At the r²SCAN level, the (11-20) surface of YMg2Au3 in P-3m1 shows a work function φ of 3.77 eV.

At the r²SCAN + spin-orbit coupling level, electron carriers in CaGeO₃ (calcium metagermanate) in C2/c shows a Seebeck coefficient (1e+18 cm⁻³ doping, 900 K) of -534 uV/K, a Seebeck coefficient (1e+19 cm⁻³ doping, 900 K) of -337 uV/K and a Seebeck coefficient (1e+20 cm⁻³ doping, 900 K) of -156 uV/K.

At the HSE level, MgLa₃N in Pm3̄m shows a VRH shear modulus G of 36.28 GPa, a Young's modulus (Voigt–Reuss–Hill average) of 90.04 GPa, an elastic constant C11 of 107.9 GPa, an elastic constant C12 of 32.95 GPa, an elastic constant C44 of 35.50 GPa and an isotropic Poisson ratio (VRH) of 0.241.

According to r²SCAN, theta-aluminium oxide (remark: without LO-TO splitting) has a highest-frequency Γ mode without LO–TO splitting of 843 cm-1. In the lab, Al2O3 (corundum, R-3c) shows a highest zone-centre phonon of 751 cm⁻¹ (ceramic, Raman backscattering).

According to r²SCAN, Er₂InTe in Cmcm has a shear modulus of 37 GPa and a Young's modulus of elasticity of 95 GPa.

According to r²SCAN with HSE06 band edges, a carbon atom occupying an oxygen lattice site in K₆Si₂O₇ in P2₁/c (Wyck. 2a, frac. coords. 0 0 0) has a double acceptor level (-1/-2) above Ev of 4.99 eV.

At the r²SCAN level, RbY2AgS4 in P-6m2 (remark: without LO-TO splitting) shows a highest-frequency Γ mode without LO–TO splitting of 320 cm-1.

According to r²SCAN with HSE06 band edges, a fluorine atom occupying an oxygen lattice site in cristobalite-like boron orthophosphate (growth conditions giving the lowest defect formation energy) has a formation energy with the Fermi level at midgap of 1.60 eV.

At the HSE level, a hydrogen interstitial in Rb₆InP₃S₁₄ in C2/c (remark: further charges may be stable) shows a transition level (+1/-1) above Ev of 1.90 eV and a transition level (+1/-1) below Ec of 1.16 eV.

At the HSE06+D3 level, alpha-carbon monoxide shows a computed Eg of 8.04 eV.

According to the Bethe-Salpeter equation for an X-ray absorption spectrum (on r²SCAN's bands), K₈Hf₄(O₂)F₂₂ in P1̄ (element: O) has a σ_abs at the first O K-edge XAS peak (BSE) of 6.01 Mb.

According to r²SCAN, ScOs₃B₄ in Cmcm has a plasma frequency of 2.72 eV, a r.m.s. Fermi speed of 3.89 ×10⁵ m/s, a product of resistivity and mean free path of 27.7 ×10⁻¹⁶ Ω m², a plasma frequency along the direction where it is lowest of 0.71 eV, a maximum plasma frequency of 3.35 eV and a resistivity × MFP along the best axis of 17.6 ×10⁻¹⁶ Ω m².

At the r²SCAN level, Hf3TiSb2P2 in P3m1 shows an average Bader charge of Hf of 1.63 e, an average Bader charge of Ti of 1.40 e, an average Bader charge of Sb of -1.23 e and an average Bader charge of P of -1.91 e.

According to r²SCAN with HSE06 band edges, interstitial copper in sinnerite (Cu₆As₄S₉) (growth conditions giving the lowest defect formation energy) has a formation energy with the Fermi level at midgap of 1.51 eV.

At the r²SCAN level, Rh3B in Cmcm shows a Rh 4d contribution to N(EF) in states per eV per Rh atom of 1.20 and a B 2p contribution to N(EF) in states per eV per B atom of 0.077.

At the r²SCAN+rVV10 level, Hf₂PtSSe₅ in P3m1 shows a CBM effective mass of 0.50 m_0.

According to r²SCAN, Pt2PbSb in Pmmn has a shear modulus of 34 GPa and a Young's modulus of elasticity of 92 GPa.

According to r²SCAN+rVV10, C₂₆H₃₈CuN₄O₈ in P1 has an E_hull of 153 meV per atom, a cohesive energy (E_coh) of 4.66 eV/atom and a density ρ of 1.46 g/cm³.

According to r²SCAN, Ba₂Cu₃O₆ in Fmmm has an average Bader charge of Ba of 1.62 e, an average Bader charge of Cu of 1.11 e and an average Bader charge of O of -1.09 e.

At the r²SCAN+rVV10 and r²SCAN level, SrZnCl4 in I41/a shows a strongest infrared line wavenumber of 276 cm-1, an integrated molar absorption coefficient of the strongest IR band of 328 km/mol, a summed IR intensity ΣI_IR of 924 km/mol and a highest polar longitudinal optical phonon frequency of 315 cm-1.

At the a learned potential, on slabs that it relaxed and DFT didn't level, Ca₃GaN₃ in P6₃/m shows an area-weighted surface energy of the Wulff shape (MLIP-relaxed slabs, no DFT relaxation) of 1.06 J/m², an area fraction of the dominant facet family in the Wulff shape (MLIP-relaxed slabs, no DFT relaxation) of 40 %, an equilibrium crystal shape (ECS) flatness (slabs relaxed by ML potential, not DFT) of 1.51, an elongation of the Wulff construction from slabs optimized with a machine learning interatomic potential but not with DFT of 1 and an ECS sphericity from MLFF-relaxed slabs without DFT relaxation of 0.88.

At the r²SCAN and r²SCAN+rVV10 level, GaAlSe₃ in Cc shows an electronic contribution to the dielectric constant of 6.29, a lattice contribution to the static dielectric constant of 3.10, an index of refraction (n) of 2.51, an optical birefringence of 0.057, a below-gap reflectance of 0.185 and an electronic contribution to the polarizability of 18.8 Å³ per formula unit.

According to r²SCAN+U and HSE06, La₂Mo₂O₇ in Pnnm has a strongest infrared line wavenumber of 592 cm-1, an integrated molar absorption coefficient of the strongest IR band of 2660 km/mol, a summed IR intensity ΣI_IR of 15011 km/mol and a highest polar longitudinal optical phonon frequency of 801 cm-1.

According to r²SCAN, YSc₃S₄ in Cmmm has a Sc–S nearest-neighbor distance of 2.59 angstrom and an Y–S nearest-neighbor distance of 2.71 angstrom.